## tetragonal cadmium diarsenide (CdAs2) (space group I4_122), ε_biax = -1% in the (110) plane
HSE06 results
length of lattice vector a: 8.043 Å
lattice constant c: 4.654 Å
crystallographic density D_x: 5.787 g/cm³
avg. NN distance r_NN: 2.521 Å
shortest bond length from Cd to its first coordination sphere: 2.703 Å
longest Cd–neighbour distance in the first coordination sphere: 2.716 Å
observed: unstrained CdAs2 (tetragonal, I4122): a = 7.95, c = 4.68 Å, density = 5.88 g/cm³

## CaSnSiO5 (space group C2/c)
AM05 results
length of lattice vector a: 6.729 Å
unit cell dimension b: 8.907 Å
lattice constant c: 7.197 Å
beta: 113.64 degrees
observed: a = 6.668 Å (X-ray diffraction, on the paper's own axes)

## BaCo2Cu (space group Cm)
r2SCAN results
length of lattice vector a: 7.084 Å
unit cell dimension b: 4.090 Å
lattice constant c: 6.092 Å
crystallographic density D_x: 6.502 g/cm³
avg. NN distance r_NN: 2.566 Å
mean Co–neighbor distance (6 nearest neighbors): 2.400 Å

## Hf4C3O (space group Cmmm)
r2SCAN results
length of lattice vector a: 6.554 Å
unit cell dimension b: 9.220 Å
lattice constant c: 3.260 Å

## Ba3Ta2Se9 (space group P21/c)
optB86b-vdW results
length of lattice vector a: 7.320 Å
unit cell dimension b: 12.366 Å
lattice constant c: 17.549 Å
beta: 97.29 degrees
observed: a = 7.358, b = 12.374, c = 17.593 Å (monoclinic Ba3TM2Se9 type, 273 K, single-crystal XRD, on the paper's own axes)

## orthorhombic TiSi3C4 (space group Amm2)
r2SCAN results
length of lattice vector a: 3.132 Å
unit cell dimension b: 6.315 Å
lattice constant c: 8.920 Å
crystallographic density D_x: 3.391 g/cm³
avg. NN distance r_NN: 1.903 Å

## monoclinic Rb5Li6B11O22 (space group C2)
B3LYP results
length of lattice vector a: 11.814 Å
unit cell dimension b: 7.133 Å
lattice constant c: 14.028 Å
beta: 108.06 degrees

## trigonal Hf4PtSe6Te4 (space group P3m1), P(Te) (site 4 of 4), P doping level: 25%
r2SCAN+D3(BJ) results
length of lattice vector a: 3.810 Å
lattice constant c: 30.55 Å
mean dopant-site bond length (CN = 3): 2.579 Å
relative variation of the volume per atom: -4.315 %

## matlockite-type strontium fluorochloride
HSE06+D3 results
length of lattice vector a: 4.079 Å
lattice constant c: 6.918 Å
observed: a = 4.126 Å (PbFCl type)

## A15 V3Sn (space group Pm-3n)
r2SCAN+D4 results
length of lattice vector a: 5.010 Å
observed: a = 4.984 Å (A15)

## rhombohedral Ca2LaBiO6 (space group R-3)
PBEsol results
length of lattice vector a: 5.988 Å
lattice constant c: 14.76 Å
crystallographic density D_x: 5.694 g/cm³
avg. NN distance r_NN: 2.188 Å

## LiBaB9O15 (space group R-3c)
BLYP results
length of lattice vector a: 11.264 Å
lattice constant c: 17.299 Å
observed: a = 10.964, c = 17.033 Å (293 K, diffraction)